Calculated properties

crystal & symmetry & system & method & remark & result & experiment \\
\hline
Rb2SeF4Br2 & I4/mmm & - & r2SCAN meta-GGA & doubtful & mean electron mass 0.60 m_e & - \\
arsenic(III) oxide & P2$_1$/m & - & rev-vdW-DF2 & - & volume 15.7 Å³/atom & As2O3 (P21/c): volume = 16.34 Å³/atom (298 K, diffraction) \\
KPrSiSe$_4$ & P2$_1$ & - & r2SCAN+rVV10 and r2SCAN & - & largest shear thickness coupling k2 2.3 %; largest clamped film e31f 0.22 C/m²; largest harvesting figure 0.59 GPa & - \\
Ti2Mn5FeB2 & P4/mbm & - & r2SCAN meta-GGA & - & magnetisation 1.33 T; spin polarisation at Fermi level -29 % & - \\
Sr(OH)2 & Pnma & Cl on O's site & HSE06 hybrid DFT & - & transition level above valence band (+1/-1) 4.33 eV; transition level below conduction band (+1/-1) 1.59 eV & - \\
LaAuSb$_2$ & P4/nmm & - & r2SCAN meta-GGA & - & plasma energy (a) 5.5 eV; plasma energy (c) 1.3 eV & - \\
ZnHfN$_2$ & I4$_1$/amd & - & HSE06 hybrid DFT & - & calculated band gap 2.13 eV & - \\
Rh$_2$In$_2$Sn & P$\bar{3}$m1 & (0001) biaxial strain, ε = -3% & mBEEF & - & density of states within about 0.2 eV of the Fermi level 0.378 states/eV per atom; mean in-plane stress, positive in tension -6.737 GPa & - \\